BeSrAsH (P3m1, No. 156)
functional: r2SCAN
formation energy from the elements: -0.86 eV atom⁻¹

Al3Pt (R-3m, No. 166)
functional: HSE06
formation energy from the elements: -0.50 eV atom⁻¹

PbGaZr4C2 (P-6m2, No. 187)
functional: r2SCAN
formation energy from the elements: -0.82 eV atom⁻¹

Al4InAs4Sb (I-4m2, No. 119)
functional: r2SCAN
formation energy from the elements: -0.48 eV atom⁻¹

hexagonal C40 titanium disilicide
functional: r2SCAN+rVV10
formation energy from the elements: -0.54 eV atom⁻¹
measured: TiSi2 (orthorhombic, Fddd): formation enthalpy -42.9 kcal/mol

Fe4Co3 (I4/mmm)
functional: r2SCAN
formation energy from the elements: -0.20 eV atom⁻¹

W3SiN5 (P-3, No. 147)
functional: r2SCAN
formation energy from the elements: -0.74 eV atom⁻¹

CuNiLa (Pnma, No. 62)
functional: r2SCAN
formation energy from the elements: -0.20 eV atom⁻¹

Al4Ni2CoRh (Amm2, No. 38)
functional: PET-OMat-S (machine-learned potential)
formation energy from the elements: -0.73 eV atom⁻¹

orthorhombic Fe7C3 (Pnma, No. 62)
functional: r2SCAN
formation energy from the elements: 0.19 eV atom⁻¹

BaSrNI (P-6m2, No. 187)
functional: PBEsol
formation energy from the elements: -1.23 eV atom⁻¹

Pt5Au4 (I4/mmm)
functional: r2SCAN
formation energy from the elements: 0.05 eV atom⁻¹

cesium tin(IV) iodide (Fm-3m, No. 225)
functional: HSE06, corrected for spin-orbit coupling
formation energy from the elements: -1.02 eV atom⁻¹

Zr5Hf3C4S2O2 (Pm, No. 6)
functional: SevenNet-l3i5 (machine-learned potential)
formation energy from the elements: -1.53 eV atom⁻¹

C9H14AgN5S3 (P63/m, No. 176)
functional: r2SCAN+rVV10
formation energy from the elements: -0.04 eV atom⁻¹

rubidium tetrachloroaurate (C2/c, No. 15)
functional: r2SCAN
formation energy from the elements: -1.12 eV atom⁻¹
measured: formation enthalpy -614 kJ/mol (isoperibol solution calorimetry)

CsTlH2F4 (I422, No. 97)
functional: r2SCAN
formation energy from the elements: -2.11 eV atom⁻¹

V2WTaS8 (Pmm2, No. 25)
functional: LDA
remark: doubtful: it includes the strain energy of another functional's geometry
formation energy from the elements: -1.07 eV atom⁻¹

Sn3SiSe5O3 (C2, No. 5)
functional: r2SCAN
formation energy from the elements: -0.52 eV atom⁻¹

Cd4Mg2S4TeSe (Cm, No. 8)
functional: PBEsol
formation energy from the elements: -0.78 eV atom⁻¹

chalcopyrite cadmium silicon arsenide
functional: r2SCAN+rVV10
formation energy from the elements: -0.19 eV atom⁻¹
measured: formation enthalpy -74.5 kJ/mol, or -0.193 eV/atom

Sn6AsP5 (Cm, No. 8)
functional: r2SCAN+rVV10
formation energy from the elements: 0.00 eV atom⁻¹

silica (Ibam, No. 72)
functional: MACE-MPA-0 (machine-learned potential)
formation energy from the elements: -2.97 eV atom⁻¹
measured: SiO2 (phase not stated): formation enthalpy -909 kJ/mol (from combustion enthalpy of the element)

PbNaRbF6 (P312, No. 149)
functional: r2SCAN
formation energy from the elements: -2.59 eV atom⁻¹

AlCuPt2 (Fm-3m, No. 225)
functional: LDA
formation energy from the elements: -0.67 eV atom⁻¹

AlGaS2 (Pnma, No. 62)
functional: PBEsol
formation energy from the elements: -0.77 eV atom⁻¹

rock-salt mercuric oxide, relaxed from I4/mmm
functional: HSE06
remark: doubtful: it includes the strain energy of another functional's geometry
formation energy from the elements: -0.08 eV atom⁻¹
measured: HgO (yellow, Pnma): formation enthalpy -90.46 kJ/mol (298 K)

AuPS (Pnma, No. 62)
functional: r2SCAN
formation energy from the elements: -0.07 eV atom⁻¹

SrGa4Ge3 (P4/mmm)
functional: LAK
remark: doubtful: it includes the strain energy of another functional's geometry
formation energy from the elements: -0.02 eV atom⁻¹

Al2AuPt2Ru (P-4m2, No. 115)
functional: r2SCAN
formation energy from the elements: -0.29 eV atom⁻¹

Sr2SI2 (P-3m1, No. 164)
functional: rev-vdW-DF2
formation energy from the elements: -2.12 eV atom⁻¹

Np2CeK2S6 (C2/m, No. 12)
functional: r2SCAN+rVV10
formation energy from the elements: -1.98 eV atom⁻¹